First-principles data

DFT-r2SCAN run on Th6Mn23-type Hf6Co23 (remark: without LO-TO splitting) finished: highest zone-center phonon frequency = 327 cm⁻¹
rev-vdW-DF2 run on BScN2 (P-3m1) (remark: without LO-TO splitting) finished: highest zone-center phonon frequency = 1460 cm⁻¹
PET-OMat-S+D3(BJ) (machine-learned potential) run on Zr2PbGeS6Se2 (Cm, #8), P = 6 GPa (remark: without LO-TO splitting) finished: highest zone-center phonon frequency = 505 cm⁻¹
PET-OMat-S (machine-learned potential) run on Y2Pt6Al (C2/m, #12) (remark: without LO-TO splitting) finished: highest zone-center phonon frequency = 419 cm⁻¹
DFT-PBEsol run on ordered Mg0.75Cd0.25O (Pmmm, #47) (remark: without LO-TO splitting) finished: highest zone-center phonon frequency = 564 cm⁻¹
PET-OMAD-S (machine-learned potential) run on Cd5ZnSSe5 (R3, #146), +0.5% isotropic strain within the (0001) plane (remark: without LO-TO splitting) finished: highest zone-center phonon frequency = 269 cm⁻¹
DFT-r2SCAN run on Cs2LiVO4 (Cmc21, #36) (remark: without LO-TO splitting) finished: highest zone-center phonon frequency = 873 cm⁻¹
PET-MAD-S 1.6+D3(BJ) (machine-learned potential) run on Ba4Au2AsP (P2/m, #10) (remark: without LO-TO splitting) finished: highest zone-center phonon frequency = 205 cm⁻¹
PET-OMat-S+D3(BJ) (machine-learned potential) run on WAlO4 (C2/m, #12), +0.5% isotropic strain within the (010) plane (remark: doubtful; without LO-TO splitting) finished: highest zone-center phonon frequency = 832 cm⁻¹
r²SCAN+D3(BJ) run on TiSSe (R-3m, #166) (remark: without LO-TO splitting) finished: highest zone-center phonon frequency = 377 cm⁻¹
DFT-PBEsol run on orthorhombic barium metatitanate (remark: without LO-TO splitting) finished: highest zone-center phonon frequency = 518 cm⁻¹ [experiment: highest zone-centre phonon 532 cm⁻¹ (Raman scattering)]
rVV10 run on GeTe (germanium(II) telluride) (Cmc21, #36), in the unit cell of SiTe (remark: without LO-TO splitting) finished: highest zone-center phonon frequency = 267 cm⁻¹ [experiment: unstrained GeTe (rhombohedral, R3m): highest zone-centre phonon 122 cm⁻¹ (A1 mode, Raman)]
PET-OMat-S (machine-learned potential) run on Ti2CoPtSi2 (R3m, #160) (remark: without LO-TO splitting) finished: highest zone-center phonon frequency = 293 cm⁻¹
DFT-PBEsol run on HfTiAg (P4/nmm, #129) (remark: without LO-TO splitting) finished: highest zone-center phonon frequency = 281 cm⁻¹
DFT-PBEsol run on Ti2MoPd (P4/mmm) (remark: without LO-TO splitting) finished: highest zone-center phonon frequency = 317 cm⁻¹
DFT-PBEsol run on AgLaF4 (P4/mmm) (remark: without LO-TO splitting) finished: highest zone-center phonon frequency = 373 cm⁻¹